DFT results

formula, symmetry, method, computed largest spacing between adjacent energy levels near the Fermi level [eV], computed HOMO-LUMO gap [eV], experiment
CaIn2O4, Cmcm, DD-PBE0, 3.768, 3.768, "CaIn2O4 (orthorhombic, Pnma): band gap = 3.88 eV (powder, diffuse reflectance)"